DFT results

compound & space group & case & functional & result & measured \\
\hline
orthorhombic ZnSb & Pbca, orthorhombic & - & MS2 & elastic modulus C$_{33}$ 99.2 GPa; elastic modulus C$_{44}$ 18.9 GPa; elastic modulus C$_{66}$ 35.4 GPa & - \\
rock-salt KBr & Fm$\bar{3}$m, cubic & - & BLYP & elastic modulus C$_{33}$ 26.1 GPa; elastic modulus C$_{44}$ 5.5 GPa; elastic modulus C$_{66}$ 5.5 GPa & C44 = 5.1 GPa (rock-salt, single crystal, 293 K) \\
rhombohedral ScCdAlO$_{4}$ & R3m, rhombohedral & - & PBEsol & elastic modulus C$_{33}$ 300.2 GPa; elastic modulus C$_{44}$ 16.06 GPa; Poisson's ratio from the Hill-averaged bulk and shear moduli 0.401; longitudinal sound velocity v$_{l}$ (polycrystalline) 6.549 km s⁻¹; polycrystalline transverse sound velocity 2.667 km s⁻¹; Θ$_{D}$ (elastic) 395.8 K & - \\
trigonal Sr$_{5}$PbSe$_{6}$ & P$\bar{3}$1m, trigonal & fixed Sr$_{5}$PbTe$_{6}$ cell & r2SCAN & elastic modulus C$_{33}$ 60.69 GPa; elastic modulus C$_{44}$ 10.41 GPa; Poisson's ratio from the Hill-averaged bulk and shear moduli 0.152; longitudinal sound velocity v$_{l}$ (polycrystalline) 3.035 km s⁻¹; polycrystalline transverse sound velocity 1.944 km s⁻¹; Θ$_{D}$ (elastic) 189.4 K & - \\
tetragonal HfTi$_{2}$In & P4/mmm, tetragonal & - & PBEsol & elastic modulus C$_{33}$ 158.0 GPa; elastic modulus C$_{44}$ 80.77 GPa; directionally averaged bare plasma frequency 3.325 eV; ab-plane unscreened plasma frequency 3.225 eV; intraband plasma frequency ω$_{p}$ (E ∥ c) 3.518 eV; bulk resistivity × MFP, directional mean 13.72 10⁻¹⁶ Ω m² & - \\
tetragonal Al$_{3}$Mo$_{2}$Cu & P4/mmm, tetragonal & - & r2SCAN & elastic modulus C$_{33}$ 298.7 GPa; elastic modulus C$_{44}$ 67.74 GPa; Poisson's ratio from the Hill-averaged bulk and shear moduli 0.322; longitudinal sound velocity v$_{l}$ (polycrystalline) 6.027 km s⁻¹; polycrystalline transverse sound velocity 3.090 km s⁻¹; Θ$_{D}$ (elastic) 419.8 K & - \\
hexagonal YZrCu$_{2}$Sn$_{2}$ & P$\bar{6}$m2, hexagonal & - & HSE06 & elastic modulus C$_{33}$ 113.6 GPa; elastic modulus C$_{44}$ 66.68 GPa; Poisson's ratio from the Hill-averaged bulk and shear moduli 0.243; longitudinal sound velocity v$_{l}$ (polycrystalline) 4.776 km s⁻¹; polycrystalline transverse sound velocity 2.784 km s⁻¹; Θ$_{D}$ (elastic) 336.9 K & - \\
fluorapatite (Ca$_{5}$(PO$_{4}$)$_{3}$F) & - & - & r2SCAN+rVV10 & elastic modulus C$_{33}$ 203 GPa; elastic modulus C$_{44}$ 35.7 GPa; elastic modulus C$_{66}$ 52.9 GPa & C33 = 185.7 GPa (ultrasonic), C44 = 42.8 GPa (by ultrasound, on a single crystal), C66 = 49.5 GPa (fluorapatite, single crystal, 298 K, natural crystal, ultrasonic pulse superposition) \\